| Compound | Symmetry | Case | Functional | Result | observed |
|---|---|---|---|---|---|
| orthorhombic NbNiB2 | Pnma | element: Ni | r²SCAN, harmonic | edge wavenumber ratio ν_high/ν_low for the first gap in the r2SCAN lattice vibration spectrum (1 in the absence of a gap) 1.34; vibrational zero-point energy at the r²SCAN level 75.2 meV/atom; vibrational entropy S_vib at 298 K (r2SCAN) 64.0 J/(mol K); mean vibration frequency of nickel atoms with the r²SCAN meta-GGA 244 cm⁻¹; average force constant of the Ni atoms from the r2SCAN meta-GGA 232 N/m; RMS displacement of Ni along one axis at 0 K (r2SCAN) 0.0361 Å | - |
| half-Heusler TaCoSn | - | element: Sn | PBEsol, harmonic | top-to-bottom frequency ratio of the lowest-lying gap in the PBEsol phonon spectrum (1 when there is no gap) 1.15; E_ZPE from PBEsol phonons 34.4 meV/atom; vibrational contribution to the entropy at T = 298 K from DFT-PBEsol 92.1 J/(mol K); harmonic C_v(298 K) from PBEsol 69.6 J/(mol K); average Sn vibrational frequency (PBEsol) 168 cm⁻¹; one-dimensional root mean square displacement of tin atoms at 298 K (PBEsol) 0.060 Å | - |
| hexagonal LaAlSi3O9 | P-6c2 | - | PET-MAD, harmonic (on a structure that the potential relaxed and DFT didn't) | MLIP ratio of the top to the bottom of the first phonon gap (1 if gapless) 1.06; zero-point energy from a machine-learned potential 91.2 meV/atom; vibrational entropy at 298 K from a machine-learning potential 217 J/(mol K); lattice specific heat C_v at 298 K (harmonic phonons, ML potential) 225 J/(mol K) | - |
| trigonal In2PSb | P3m1 | - | DFT-PBEsol | absolute entropy at 298.15 K 155.32 J/(mol K) | - |
| orthorhombic CsZr2Se6 | Immm | - | PBEsol, harmonic | top-to-bottom frequency ratio of the lowest-lying gap in the PBEsol phonon spectrum (1 when there is no gap) 1; E_ZPE from PBEsol phonons 26.1 meV/atom; vibrational contribution to the entropy at T = 298 K from DFT-PBEsol 342.0 J/(mol K); harmonic C_v(298 K) from PBEsol 215.1 J/(mol K) | - |
| AlB2-type ZrB2 | P6/mmm | at 2.5 GPa | PET-OMAD-S (machine-learned potential) | lowest zone-center optical phonon frequency (negative if imaginary) 448.2 cm⁻¹; mean linear thermal expansivity at 300 K 5.601 ppm/°C; basal-plane linear expansion coefficient α_⊥ at 300 K 3.706 ppm/°C; linear thermal expansion coefficient parallel to the c axis at 300 K 9.389 ppm/°C; Gruneisen gamma at 300 K 1.392; isobaric heat capacity C_p at T = 300 K 49.62 J/(mol K) | ZrB2 (C32, P6/mmm) at ambient pressure: linear thermal expansion coefficient = 6.83 10⁻⁶/K; ZrB2 (P6/mmm) at ambient pressure: linear thermal expansion coefficient = 6.6 10⁻⁶/K (polycrystal, in the basal plane, 298 to 1023 K, high-temperature X-ray diffraction), heat capacity = 12 cal/(mol K) (293 K); ZrB2 (hexagonal, P6/mmm) at ambient pressure: linear thermal expansion coefficient = 5.9 10⁻⁶/K (along c, 298 to 1273 K) |
| α-Sc | - | under 6 GPa | PET-OMAD-S (machine-learned potential) | lowest zone-center optical phonon frequency (negative if imaginary) 140.6 cm⁻¹; mean linear thermal expansivity at 300 K 9.421 ppm/°C; Gruneisen gamma at 300 K 1.010; isobaric heat capacity C_p at T = 300 K 23.74 J/(mol K); absolute entropy at 298.15 K 32.04 J/(mol K) | Sc (P63/mmc) at ambient pressure: linear thermal expansion coefficient = 10.1 10⁻⁶/K (293 K), heat capacity = 25.2 J/(mol K) (273 to 373 K, mean over 0-100 C); Sc (hcp, P63/mmc) at ambient pressure: Grüneisen parameter = 1.17 (lattice part, thermal expansion and heat capacity); Sc (hexagonal, P63/mmc) at ambient pressure: standard entropy = 34.64 J/(mol K) (298.15 K) |
| Pd3Tl2Te2 | R-3m | - | PBEsol, quasi-harmonic to first order, at constant pressure | isobaric heat capacity C_p at 300 K (PBEsol) 178.5 J/(mol K) | - |
| B1 PbTe | - | - | DFT-PBE | mean linear thermal expansivity at 300 K 25.66 ppm/°C; Gruneisen gamma at 300 K 2.598; isobaric heat capacity C_p at T = 300 K 52.42 J/(mol K); absolute entropy at 298.15 K 113.66 J/(mol K) | linear thermal expansion coefficient = 20 10⁻⁶/K (rock-salt, 300 K), Grüneisen parameter = 2.03 (rocksalt, temperature-independent value, diffraction), heat capacity = 50.5 J/(mol K) (298 K), standard entropy = 110 J/(mol K) (altaite, 298.15 K) |
| tetragonal LiBeAs | P4/nmm | temperature: 300 | PET-OMAD, anharmonic (SCPH), at 300 K, on a structure that the potential relaxed and DFT didn't | volume at 300 K from SCPH with a machine-learned potential 14.45 Å³/atom; vibrational entropy at 300 K from SCPH with a machine-learning potential 67.8 J/(mol K) | volume = 14.57 Å³/atom (diffraction) |
| tetragonal CdZnTe2 | P-4m2 | - | DFT-PBEsol | lowest zone-center optical phonon frequency (negative if imaginary) 43.56 cm⁻¹; mean linear thermal expansivity at 300 K 7.097 ppm/°C; Gruneisen gamma at 300 K 0.745; isobaric heat capacity C_p at T = 300 K 97.32 J/(mol K); absolute entropy at 298.15 K 177.60 J/(mol K) | - |
| rhombohedral Rb2K2MgP2 | R-3m | element: K | r²SCAN+rVV10, harmonic, at constant volume | harmonic heat capacity C_V at 298 K (r2SCAN) 166.6 J/(mol K) | - |
| rhombohedral Li2IrPd | R-3m | - | a learned potential, harmonic, at constant volume, on a structure that the potential relaxed and DFT didn't | lattice specific heat C_v at 298 K (harmonic phonons, ML potential) 86.4 J/(mol K) | - |
| CaAl2Si2-type BaMg2As2 | P-3m1 | - | DFT-PBEsol | lowest zone-center optical phonon frequency (negative if imaginary) 91.75 cm⁻¹; mean linear thermal expansivity at 300 K 12.72 ppm/°C; basal-plane linear expansion coefficient α_⊥ at 300 K 11.61 ppm/°C; linear thermal expansion coefficient parallel to the c axis at 300 K 14.96 ppm/°C; Gruneisen gamma at 300 K 1.267; isobaric heat capacity C_p at T = 300 K 119.25 J/(mol K) | - |
| trigonal Ti2TaC2N | P-3m1 | - | PET-OMAD-S (machine-learned potential) | lowest zone-center optical phonon frequency (negative if imaginary) 158.7 cm⁻¹; mean linear thermal expansivity at 300 K 6.072 ppm/°C; basal-plane linear expansion coefficient α_⊥ at 300 K 7.309 ppm/°C; linear thermal expansion coefficient parallel to the c axis at 300 K 3.598 ppm/°C; Gruneisen gamma at 300 K 1.644; isobaric heat capacity C_p at T = 300 K 108.30 J/(mol K) | - |
| cubic Mg3ZnS4 | P-43m | - | DFT-PBEsol | mean linear thermal expansivity at 300 K 4.988 ppm/°C; Gruneisen gamma at 300 K 0.558; isobaric heat capacity C_p at T = 300 K 176.88 J/(mol K); absolute entropy at 298.15 K 214.72 J/(mol K) | - |